First-principles data

r2SCAN+U run on FeAcO3 [Imma] finished: magnetic moment per atom = 0.00 μB per atom
r2SCAN+rVV10 run on orthorhombic SiSe2(100)/high-temperature BaGeO3(001) finished: work per unit area to separate the interface into two free surfaces = 0.21 J/m2, shortest interfacial contact distance = 3.06 Å, interface dipole = 0.19 eV
r2SCAN shifted to the HSE06 gap run on dissakisite CaLaMgAl2Si3O13H finished: refractive index n (λ → ∞) = 1.69, electronic part of the relative permittivity (ε_el) = 2.85, optical constant n at 589 nm = 1.70, long-wavelength birefringence = 0.018, birefringence value (Δn) at λ = 589 nm = 0.019, Abbe number = 78
r2SCAN run on Ag2Sb [C2/m] finished: width of the photon-energy range with hyperbolic dispersion = 0.00 eV, average interband dielectric loss factor ε″ over the 800–2500 nm band = 32
HSE06 + spin-orbit coupling run on Ag4CaF6 [P1], conduction electrons finished: Seebeck coefficient at 600 K and a carrier concentration of 1e+18 cm⁻³ = -511 μV K⁻¹, Seebeck coefficient at 600 K and a carrier concentration of 1e+19 cm⁻³ = -315 μV K⁻¹, Seebeck coefficient at 600 K and a carrier concentration of 1e+20 cm⁻³ = -137 μV K⁻¹
r2SCAN run on GaY3N [Pm-3m] (remark: metallic, and in good metals electrons carry most of the heat) finished: electronic thermal conductivity LσT at 300 K (Wiedemann–Franz) = 27 W/(m·K), bulk modulus divided by modulus of rigidity = 1.33, longitudinal elastic wave velocity (v_l) = 5.89 km/s, shear wave velocity = 3.61 km/s, average sound velocity = 3.99 km/s, θ_D = 428 K, lower limit of lattice thermal conductivity = 0.95 W/(m·K)
r2SCAN with HSE06 band edges run on Rb2Li2SiO4 [P-1], Rb on Li's site, site 2i at 0.2 0.59 0.42 finished: E_ZPL (electron capture, initial charge +1) = 4.45 eV, E_rel (e⁻ capture at q = +1) = 1.46 eV, average vibrational quantum for electron capture by a centre of charge +1 = 62 meV, classical barrier for nonradiative electron capture in the +1 charge state = 1.52 eV, vertical emission energy for radiative electron capture by the +1 state = 2.99 eV, emission FWHM at 300 K for electron capture in charge state +1 = 0.78 eV
r2SCAN run on MnReGe2 [Pmn2_1] finished: maximum local moment m_max = 3.43 μ_B, spontaneous magnetization = 0.00 T, absolute spin polarisation at the Fermi level = 0.00 %, energy by which FM order is favored over the best competing order = -30 meV per magnetic atom
r2SCAN run on Hf5ZnSn3 [P63/mcm] finished: formation energy from the elements = -0.45 eV atom⁻¹
r2SCAN run on IrRh3Ca2Ge4 [P-4m2] finished: N_3d(E_F) of Ca in states/(eV·Ca atom) = 0.19, N_4d(E_F) of Rh in states/(eV·Rh atom) = 0.27, N_5d(E_F) of Ir in states/(eV·Ir atom) = 0.27, N_4s(E_F) of Ge in states/(eV·Ge atom) = 0.035, N_4p(E_F) of Ge in states/(eV·Ge atom) = 0.19
r2SCAN run on Co2YGeSi [I4mm] finished: R at λ = 450 nm = 45 %, R at λ = 550 nm = 38 %, R at λ = 633 nm = 47 %, R at λ = 650 nm = 49 %
r2SCAN+rVV10 run on amorphous Zn75Si25 oxide (remark: a learned potential made the glass; this method failed its lab check; its conductivities tend to be low) finished: κ_AF at 600 K = 0.762 W/(m·K)
r2SCAN run on PdBa3NaO6 [R-3c] finished: magnetic Curie temperature = 106 K, magnetic transition temperature (MFA) = 137 K, Curie–Weiss temperature = 137 K, bandwidth of spin-wave excitations = 130 meV
r2SCAN run on Co3MgLa6 [Cmc2_1] finished: magnetic moment per atom = 0.00 μB per atom
HSE06 run on ReY6O12 [R-3] finished: largest sphere-integrated Re moment magnitude = 0.47 μ_B
r2SCAN run on CuHf4Si4 [C2/m] finished: D(E_F) with spin-orbit interaction = 0.34 per eV per atom, SOC-corrected cohesive energy = 5.97 eV atom⁻¹
r2SCAN+rVV10 run on baylissite (K2Mg(CO3)2·4H2O) finished: V_zz at the K nucleus = 1.57 ×10²¹ V/m², electric field gradient asymmetry η at the potassium nucleus = 0.27, absolute value of eQV_zz/h at the potassium nucleus = 2.29 MHz, highest NQR transition frequency for K = 1.16 MHz, V_zz at the Mg nucleus = -0.52 ×10²¹ V/m², electric field gradient asymmetry η at the magnesium nucleus = 0.51
HSE06 run on SnSi6C (010) surface [Cm], 3.6 Å film finished: calculated smallest valence-to-conduction band gap at the same k-point = 1.150 eV
r2SCAN with HSE06 band edges run on alpha-GaF3, S_{F} defect, in the growth that favours it most (remark: further charges may be stable) finished: defect formation energy at mid-gap = 2.40 eV
r2SCAN+rVV10 run on SnCsI4 [Cmcm], Mössbauer hyperfine parameters of 119Sn finished: Sn isomer shift δ (vs. CaSnO3 or SnO2) = 2.57 mm/s, nuclear quadrupole splitting of Sn = -0.96 mm/s, V_zz at the Sn nucleus = 11.5 ×10²¹ V/m², electric field gradient asymmetry η at the tin nucleus = 0.07
r2SCAN+SOC run on Ta2C [P-31m] finished: volume = 13.8 Å³/atom; vs experiment: Ta2C (P-3m1): volume = 13.77 Å³/atom (293 K, diffraction)
r2SCAN with HSE06 band edges run on Cu3In2GaSe6 [C2], Sn on In's site, site 2b at 0 0.75 0.5, in the growth that favours it most finished: ΔE_f(q = +1) with the Fermi energy at the VBM = -0.24 eV, ΔE_f(q = 0) with the Fermi energy at the VBM = 0.70 eV, ΔE_f(q = -1) with the Fermi energy at the VBM = 1.99 eV
r2SCAN run on Th2N2Se [P6_3/mmc] finished: volume = 20.4 Å³/atom
r2SCAN run on CuPd7P2 [I4/mmm] finished: elastic constant C11 = 236 GPa, elastic constant C12 = 152 GPa, elastic constant C13 = 134 GPa, elastic constant C33 = 243 GPa, elastic constant C44 = 46.1 GPa, elastic constant C66 = 68.3 GPa
r2SCAN run on La2Co2SnC [Immm] finished: absolute value of eQV_zz/h at the cobalt nucleus = 15.8 MHz, highest NQR transition frequency for Co = 3.09 MHz, V_zz at the Sn nucleus = -11.5 ×10²¹ V/m², electric field gradient asymmetry η at the tin nucleus = 0.08, V_zz at the C nucleus = -3.42 ×10²¹ V/m², electric field gradient asymmetry η at the carbon nucleus = 0.11
r2SCAN run on ordered Sn0.2Ge0.8 [C2/m] finished: mass per unit volume = 5.407 g/cc, average nearest-neighbor distance = 2.492 Å, unit-cell parameter a = 13.74 Å, lattice parameter b = 4.139 Å, cell parameter along the c axis = 10.14 Å, β (conventional cell) = 119.3 °
r2SCAN run on PaTlLiS3 [Cmcm] finished: formation energy from the elements = -1.47 eV atom⁻¹
r2SCAN+rVV10 run on Bi2Au4Sr3 [C2/m] finished: density of electronic states at ε_F = 0.27 per eV per atom
PBEsol run on Ga6PdBa [P4/mmm] finished: electron-phonon-coupling-weighted log-average phonon energy = 11.8 meV, London penetration depth λ_L in the clean limit = 46 nm, intrinsic coherence length ξ_0 = 1593 nm, λ_ep⟨(ħω)²⟩ = 100 meV²
r2SCAN+DMFT at 600 K with a fixed double counting, paramagnetic run on Ir12MnMo3 [P-6m2], double counting: fixed, bands: r2scan, kelvin: 600 finished: DMFT gap in the paramagnetic phase = 0.0 eV, DMFT local moment μ_loc (instantaneous) = 3.26 μ_B
HSE06 run on C in place of Si at the interface of C49-TiSi2(131) on Si(111), 1.3×10¹⁴ per cm² (remark: another sort of site lies lower; an idealized interface; the same calculation in r2SCAN failed its lab check) finished: substitutional impurity energy in the bulk of the silicon, referenced to the principal interfacial site = 0.61 eV, energy change on moving the impurity from the main interface site to a substitutional site in the third atomic layer of Si = 0.28 eV, solute energy relative to the main interface site (Si site, second atomic layer on the Si side) = 0.00 eV, E(Si site, 1st atomic layer of Si) − E(main interface site) = 0.20 eV, relative energy of the interface interstitial (main interface site as zero) = -0.23 eV, ΔE(X_Si, bulk C49-TiSi2), referenced to the main interface site = 1.31 eV
r2SCAN run on L21 GaNbNi2 finished: bare plasma frequency ω_pl = 3.93 eV, Fermi-surface rms average of v_F = 3.86 ×10⁵ m/s, product of electrical resistivity ρ and carrier mean free path λ = 12.5 ×10⁻¹⁶ Ω m²